Q: What does r2SCAN+rVV10 give for Ge$_2$Sb$_2$SnTe$_6$ (space group R3m, #160) (at 6 GPa)?
A: The near-Fermi-level density of states (DOS, window half-width ≈ 0.4 eV) is 0.249 states/eV per atom.

Task: estimate the HSE result for CrK$_2$N$_4$V (space group I$\bar{4}$, #82).
Answer: largest magnitude of the magnetisation integrated over one Cr-centred atomic sphere 0.97 μ_B, largest magnitude of the magnetisation integrated over one V-centred atomic sphere 0.38 μ_B and largest magnitude of the magnetisation integrated over one N-centred atomic sphere 0.17 μ_B

Q: What does HSE give for YNaO2 (space group R-3m) (on the lattice of YCuO2)?
A: The theoretical smallest direct gap is 3.292 eV.

Task: estimate the r2SCAN+rVV10 result for FI$_2$Pu (space group R3m, #160).
Answer: theoretical E$_g$ 0.47 eV

Task: estimate the r²SCAN result for GaLaPt$_2$Zn (space group I$\bar{4}$m2, #119).
Answer: ρλ product along the least favorable axis 19.6 ×10⁻¹⁶ Ω m²

Task: estimate the r2SCAN+rVV10 result for Ga$_{16}$Ge$_{40}$Te$_{31}$S$_{13}$ glass (remark: a learned potential made the glass).
Answer: mass per unit volume 5.063 g/cc, Young's modulus (Y) 41.4 GPa, average CN 3.30, average bond distance 2.554 angstrom and formation energy -0.107 eV atom⁻¹

Q: What does r²SCAN give for Ru-99 Mossbauer data on PPtRu (space group Pnma, #62)?
A: The ruthenium isomer shift referenced to metallic ruthenium is -0.58 mm/s, the quadrupole coupling eQV_zz at the Ru site is -0.23 mm/s, the electric field gradient V$_{zz}$ at Ru is -3.01 ×10²¹ V/m² and the EFG asymmetry (Ru) is 0.40.

Measurements on Al(NO3)3·6H2O (C2/c) find a volume of 9.63 Å³/atom (diffraction).
Task: estimate the HSE result for Al(NO3)3·6H2O (space group C2/c).
Answer: atomic volume 9.9 A^3/atom

Task: estimate the HISS result for monoclinic InO$_4$Ta (-0.5% uniaxial strain along [010]).
Answer: theoretical E$_g$ 6.21 eV

Q: What does r²SCAN give for CuLuO$_3$ (space group Pnma, #62) (at 300 K)?
A: The median mean free path Λ of thermal energy carriers is 35 nm, the median group velocity v$_g$ of the heat carriers is 2.6 km s⁻¹ and the median lifetime of heat-carrying phonons is 13 ps.

Task: estimate the r2SCAN with HSE06's shift result for amorphous Ge24As14Sb6Te56 (remark: a learned potential made the glass; this method failed a lab check: Tauc gap, between like materials).
Answer: theoretical E$_g$ (Tauc) 0.661 eV

Task: estimate the r²SCAN result for Al$_2$Mn (space group Cmcm, #63).
Answer: partial DOS of Mn 3d states at E$_F$ per eV and Mn atom 0.62 and partial DOS of Al 3p states at E$_F$ per eV and Al atom 0.15

Task: estimate the r2SCAN+rVV10 result for C$_{14}$H$_8$ClCuN$_5$O$_4$ (space group Cc, #9).
Answer: shear modulus 4.8 GPa, Young's modulus (Y) 13.0 GPa, transverse contraction ratio 0.37, crystal density 1.92 g/cc, bulk modulus −V(∂P/∂V) 15.4 GPa and A$_U$ 2.9

Task: estimate the r²SCAN result for BBa$_2$PPt$_6$ (space group R$\bar{3}$m, #166).
Answer: unscreened Drude plasma energy 2.25 eV, lowest principal unscreened plasma frequency 1.53 eV, lowest plasmon frequency 11.98 eV, solar absorptance of an opaque sample 46 %, T$_{vis}$ of a 10 nm film 25 % and hyperbolic spectral bandwidth Δ(ħω) 0.00 eV

Q: What does derived from AMSET without the carriers' screening of phonons (r2SCAN's bands fitted to HSE06's, with spin-orbit coupling), and from the phonons' Boltzmann equation (r2SCAN) give for ordered CuIn$_{0.5}$Ga$_{0.5}$Te$_2$ (space group I$\bar{4}$, #82)?
A: The dimensionless figure of merit at 600 K, optimized over hole concentration, with the phonon thermal conductivity scaled from 300 K is 0.356.

Task: estimate the r²SCAN result for CrRh$_2$S$_4$ (space group Fd$\bar{3}$m, #227).
Answer: net spin moment 0.00 Bohr magnetons per atom

Task: estimate the r2SCAN+rVV10 result for orthorhombic inverse perovskite Sr$_3$SiO(100)/cubic ZrO$_2$(110).
Answer: work of separation 1.11 J/m2, shortest film–substrate distance 2.38 angstrom and interface dipole potential step ΔV -0.44 eV

Q: What does r2SCAN+U give for FrO$_{18}$P$_6$VZn (space group P1, #1)?
A: The electric field gradient V$_{zz}$ at Fr is 25.7 ×10²¹ V/m², the EFG asymmetry (Fr) is 0.56, the electric field gradient V$_{zz}$ at Zn is -1.25 ×10²¹ V/m², the EFG asymmetry (Zn) is 0.75, the Zn quadrupolar coupling magnitude is 3.68 MHz and the highest ν$_{NQR}$(Zn) is 1.01 MHz.

Task: estimate the HSE06 with spin–orbit coupling result for holes in Sn2Sb2Te5 (space group P-3m1).
Answer: Seebeck coefficient (1e+18 cm⁻³ doping, 900 K) 139 μV K⁻¹, Seebeck coefficient (1e+19 cm⁻³ doping, 900 K) 205 μV K⁻¹ and Seebeck coefficient (1e+20 cm⁻³ doping, 900 K) 232 μV K⁻¹

Q: What does r²SCAN give for AlAsO$_6$Sn (space group P$\bar{3}$1c, #163)?
A: The m$_e$* (∥ ab) is 0.30 mₑ and the effective mass of electrons along the crystallographic c axis is 0.28 mₑ.

Task: estimate the r2SCAN+rVV10 with HSE06 band edges result for F on S's site in Mg4Se3S (space group Pmn21).
Answer: trap level E$_t$ − E$_v$ (+/0) 2.93 eV, trap depth E$_c$ − E$_t$ (+/0) 0.93 eV, trap level E$_t$ − E$_v$ (0/-) 3.33 eV and trap depth E$_c$ − E$_t$ (0/-) 0.53 eV

Q: What does r²SCAN give for O$_{10}$Te$_4$Zn$_2$ (space group Pnma, #62)?
A: The n-type DOS effective mass is 2.5 mₑ, the effective conduction band density of states (300 K) is 9.9e+19 cm⁻³, the spacing of the two lowest CBs is 0.00 eV, the m$_h$* is 3.1 mₑ, the DOS effective mass m*$_{DOS}$ (holes) is 4.6 mₑ and the 300 K effective density of valence-band states N$_V$ is 2.5e+20 cm⁻³.

Task: estimate the r²SCAN result for S$_4$VZr$_2$ (space group C2/m, #12) (remark: metallic, and in good metals electrons carry most of the heat).
Answer: bulk modulus divided by modulus of rigidity 1.54, compressional wave velocity 5.90 km s⁻¹, shear sound velocity 3.48 km s⁻¹, v$_m$ 3.86 km s⁻¹, Debye temperature θ$_D$ 430 K and minimum lattice thermal conductivity κ$_{min}$ 1.0 W m⁻¹ K⁻¹

Task: estimate the r2SCAN+rVV10 and r2SCAN result for AsF$_3$O (space group P1, #1) (remark: signs depend on the cell's orientation).
Answer: e$_{11}$ component of the piezoelectric stress tensor -0.28 C/m2, e$_{12}$ component of the piezoelectric stress tensor 0.04 C/m2, e$_{13}$ component of the piezoelectric stress tensor 0.05 C/m2, e$_{14}$ component of the piezoelectric stress tensor 0.01 C/m2, e$_{15}$ component of the piezoelectric stress tensor 0.25 C/m2 and e$_{16}$ component of the piezoelectric stress tensor 0.05 C/m2

Task: estimate the r2SCAN+rVV10 result for C$_{15}$H$_{13}$ClN$_2$OS (space group P$\bar{1}$, #2).
Answer: atomic volume 10.4 A^3/atom

Task: estimate the DFT-LDA result for In$_2$LaNi$_4$Y (space group P$\bar{6}$m2, #187).
Answer: formation energy -0.41 eV atom⁻¹

Task: estimate the r2SCAN shifted to the HSE06 gap result for CdMg$_2$P$_2$ (space group P3m1, #156).
Answer: long-wavelength index of refraction 3.10, high-frequency dielectric constant ε$_∞$ 9.62, n(589 nm) 3.60, long-wavelength birefringence 0.120, 589 nm birefringence 0.165 and photon energy at which the direct absorption coefficient reaches 1 μm⁻¹ 1.84 eV

Task: estimate the HSE result for InSn$_2$ (space group Fmmm, #69).
Answer: lowest optical phonon frequency at Γ (imaginary shown as negative) 39.16 cm-1

Q: What does r²SCAN give for Ba2RhAu (space group P21/m)?
A: The elastic constant C$_{46}$ is -0.1 GPa.

Task: estimate the r²SCAN result for W$_{44}$Si$_{56}$ glass (remark: a learned potential made the glass).
Answer: Kubo–Greenwood electrical resistivity at 300 K 265 micro-ohm cm

Q: What does r²SCAN give for ZnSnTeO6 (space group P-31c)?
A: The electric field gradient V$_{zz}$ at Zn is 0.34 ×10²¹ V/m², the EFG asymmetry (Zn) is 0.00, the Zn quadrupolar coupling magnitude is 0.989 MHz, the highest ν$_{NQR}$(Zn) is 0.297 MHz, the electric field gradient V$_{zz}$ at Sn is 7.83 ×10²¹ V/m² and the EFG asymmetry (Sn) is 0.00.

Task: estimate the HSE result for Li2MgZnH6 (space group R3).
Answer: theoretical E$_g$ 3.52 eV